Calculated properties

With AM05, we obtain for cubic TiPdZnIn (space group F-43m, cubic) a V/N of 16 Å³/atom. Calculations on orthorhombic Mg3Au2Al (space group Ibam, orthorhombic) with r²SCAN yield a V/N of 19 Å³/atom. With r²SCAN, we obtain for orthorhombic ordered Sc0.625Ga0.375N (space group Cmmm, orthorhombic) a V/N of 11 Å³/atom. With r2SCAN+rVV10, we obtain for monoclinic C9H5ClFNO2S (space group P21/c, monoclinic) a V/N of 11 Å³/atom. Calculations on Cu2HgSnSe3S (space group Cm) with r2SCAN+rVV10 yield a V/N of 23 Å³/atom. Calculations on ZnFe2GeN4 (space group Pmn21) with r²SCAN yield a V/N of 11 Å³/atom. Calculations on tetragonal ordered CsMg0.5Cd0.5Bi (space group P-4m2, tetragonal) with r2SCAN+rVV10 yield a V/N of 38 Å³/atom. With r2SCAN+D4, we obtain for tetragonal potassium borohydride a V/N of 12 Å³/atom. In experiments on it, the volume is 12.01 Å³/atom (diffraction).